Calculated properties

- cubic CsRbPtI6 (space group F-43m): HSE06@PBE calculated energy band gap 1.0 eV
- rock-salt CaSe (space group Fm-3m), biaxially strained by +1.2% in the (001) plane: GW (G₀W₀@PBE) calculated energy band gap 3.6 eV [measured: unstrained CaSe (NaCl type, Fm-3m): band gap = 3.85 eV (single crystal, 2 K, indirect, X conduction band to Gamma valence band)]
- tetragonal ordered Sn1.5Ge0.5C (space group I-4m2), uniaxially strained by +2% along [110]: DFT-PBE calculated energy band gap 0.0 eV
- NaAlP8 (space group P-1): r2SCAN+rVV10 calculated energy band gap 0.7 eV
- monoclinic KSnCl3 (space group P21/m): hybrid DFT (HSE06) calculated energy band gap 3.6 eV
- 4H-PbI2 (space group P63mc): DD-RSH-CAM with spin-orbit coupling calculated energy band gap 2.6 eV [measured: PbI2 (P63mc): band gap = 2.44 eV (nanostructure, 27 nm, band-edge photoluminescence peak wavelength)]
- RbLuS2 (space group R-3m): HSE06@PBE calculated energy band gap 3.3 eV [measured: RbLuS2 (R-3m): band gap = 4.0 eV (doped, band edge in photoluminescence excitation)]
- orthorhombic GeS (space group Pnma): rev-vdW-DF2 calculated energy band gap 1.1 eV [measured: band gap = 1.8 eV (orthorhombic)]